Within r2SCAN+rVV10, K2NiF4-type O4RuSr2 is found to have a longitudinal sound velocity of 6.53 km s⁻¹, a transverse acoustic velocity of 3.63 km s⁻¹ and a θ_Debye of 501 K. Experiment gives O4RuSr2 (I4/mmm) a Debye temperature of 465 K (300 K, from elastic constants by resonant ultrasound spectroscopy). BBiCo2O10P2 (P21/m) was studied in r2SCAN+U, where its E(VB) − E(VB−1) in the spin channel of the valence-band maximum equals 0.00 eV. Within PET-OMAD-S (machine-learned potential), LiScSe2 (R-3m) is found to have a heat of formation of -1.62 eV per atom. Within HLE16, AlSb (P42/mnm) is found to have an ε∞ (isotropic average) of 9.222 and a n_avg (long-wavelength limit, mean over directions) of 3.037. Experimentally, AlSb (F-43m) has a refractive index of 3.4 (approximate). Experimentally, AlSb (cubic, F-43m) has an electronic permittivity of 10.2.